orthorhombic GaLiS<sub>2</sub> / hybrid DFT (HSE06) / calculated energy gap 4.25 eV [measured: band gap = 4.15 eV (orthorhombic Pna21, single crystal, optical absorption)]
CsNiCl3-type CdCsBr<sub>3</sub>, holes / HSE06+SOC / thermoelectric power at 600 K and a carrier density of 1e+18 cm⁻³ 690 μV K⁻¹ / thermoelectric power at 600 K and a carrier density of 1e+19 cm⁻³ 493 μV K⁻¹ / thermoelectric power at 600 K and a carrier density of 1e+20 cm⁻³ 302 μV K⁻¹ / thermoelectric power at 600 K and a carrier density of 1e+21 cm⁻³ 128 μV K⁻¹
MnAgLa<sub>2</sub>Se<sub>5</sub> [Cmcm] / DFT (r2SCAN) / NN Mn–Se separation 2.49 Å / NN Ag–Se separation 2.60 Å / NN La–Se separation 3.08 Å
PdTi4S8 [F-43m] / DFT (r2SCAN) / color coordinate L* 67 / CIELAB a* -7 / CIELAB b* (+ yellow, − blue) 8 / CIELAB chroma C* 11
Sc2CoRu [Fm-3m] / DFT (r2SCAN) / logarithmic volume derivative of the magnetic moment 2.82 / bulk modulus −V(∂P/∂V) 115 GPa
Co<sub>7</sub>Zr<sub>4</sub>Ge<sub>6</sub> [Im-3m], Fe<sub>Ge</sub> defect, 1 of 12 replaced / r2SCAN+rVV10 / density of states within about 0.4 eV of the Fermi energy 0.480 states/eV per atom / near-E<sub>F</sub> spin polarization 22.31 % / total magnetic moment per cell 16 Bohr magnetons / largest atomic spin magnetic moment 3.069 Bohr magnetons
CuCa<sub>2</sub>SrF<sub>8</sub> [P-1] / DFT (r2SCAN) (remark: without LO-TO splitting) / highest Γ-point phonon frequency 512 1/cm
Cu2MgSiTeSe3 [Cm], Se vacancy, site 2a at 0.89 0 0.74 / r2SCAN with HSE06 band edges (remark: further charges may be stable) / ZPL energy for electron capture by the +2 charge state 1.07 eV / reorganisation energy λ for electron capture by a centre of charge +2 0.18 eV / mean phonon energy of the q → q − 1 electron-capture transition with q = +2 28 meV / lower bound on the Huang–Rhys factor S for electron capture in charge state +2 6.2 / classical nonradiative multiphonon (NMP) barrier for electron capture in charge state +2 1.15 eV / emission peak energy for radiative electron capture in charge state +2 0.90 eV